{"compound": "W2ZnO6", "space_group": "#9", "method": "r2SCAN+U", "maximum phonon frequency [cm^-1]": 886, "ωLO,max at Γ [cm^-1]": 886}
{"compound": "Ag7Pd", "space_group": "#225", "method": "GFN1-xTB (tight binding)", "lowest ω_opt(Γ) (< 0 if imaginary) [cm^-1]": 78.63}
{"compound": "Rb2Zn3Se4O12", "space_group": "#14", "method": "r2SCAN+rVV10", "volume [A^3/atom]": 16.9, "expt.": "volume 17.32 Å³/atom (293 K, diffraction)"}
{"compound": "Zn3LaAs3", "space_group": "#62", "method": "r2SCAN", "pressure coefficient of the band gap dE_g/dP [meV/GPa]": -17.3, "calculated hydrostatic deformation potential of the gap (dE_g/dlnV) [eV]": 1.21, "K [GPa]": 69.6}
{"compound": "Cd3Ca5Br16", "space_group": "#8", "method": "r2SCAN+rVV10", "minimum Cd–Br interatomic distance [Å]": 2.77, "minimum Ca–Br interatomic distance [Å]": 2.85}
{"compound": "GaBaH5", "space_group": "#4", "method": "r2SCAN", "remark": "signs depend on the cell's orientation", "NLO coefficient d23 [pm/V]": 1.25, "NLO coefficient d22 [pm/V]": 0.85, "NLO coefficient d16 [pm/V]": 0.04, "NLO coefficient d14 [pm/V]": 0.00}
{"compound": "AmLi3Br6", "space_group": "#5", "method": "r2SCAN+rVV10", "E above hull [meV per atom]": 27, "cohesive energy [eV per atom]": 3.39, "calculated density [g/cc]": 4.70, "ΔEf with SOC [eV per atom]": -1.761}
{"compound": "SrPtB2O6", "space_group": "#148", "system": "600 K", "method": "r2SCAN", "phonon thermal conductivity [W/m·K]": 4.9, "isotopically pure lattice thermal conductivity [W/m·K]": 5.0, "lattice thermal conductivity at a grain size of 100 nm [W/m·K]": 3.7, "thermal diffusivity α (lattice only) [mm²/s]": 1.6, "constant-volume volumetric heat capacity ρc_v [MJ/(m³ K)]": 3.04, "heat-capacity-weighted relative anharmonic linewidth (% of phonon frequency)": 2.5}